DFT results

At the r2SCAN level, AsBi2Ga2In (space group No. 119) (remark: metallic, and in good metals electrons carry most of the heat; the lattice part leaves out scattering by electrons, so may be too high) shows a mean κ_lat (T = 300 K) of 3.983 W/m·K, an in-plane (⊥ c) lattice thermal conductivity at 300 K of 4.574 W/m·K and a mean κ_lat of the monoisotopic crystal at T = 300 K of 3.998 W/m·K.
According to PET-OMat-S+D3(BJ) (machine-learned potential), ordered AlP0.5Sb0.5 (space group No. 26) (+1% biaxial strain in the (001) plane) has a mean κ_lat (T = 300 K) of 24.63 W/m·K and a mean κ_lat of the monoisotopic crystal at T = 300 K of 24.96 W/m·K.
According to PET-OMAD-S (machine-learned potential), ordered Ge0.5Si0.5O2 (space group No. 65) (at 8 GPa) has a mean κ_lat (T = 300 K) of 61.26 W/m·K and a mean κ_lat of the monoisotopic crystal at T = 300 K of 65.00 W/m·K.
At the PET-MAD-S 1.6 (machine-learned potential) level, chalcostibite CuSbS2 (space group Pnma) (+3% uniaxial strain along [100]) shows a mean κ_lat (T = 300 K) of 2.595 W/m·K and a mean κ_lat of the monoisotopic crystal at T = 300 K of 2.602 W/m·K. In the lab, unstrained CuSbS2 (Pnma) shows a thermal conductivity of 1.5 W/(m K) (300 K).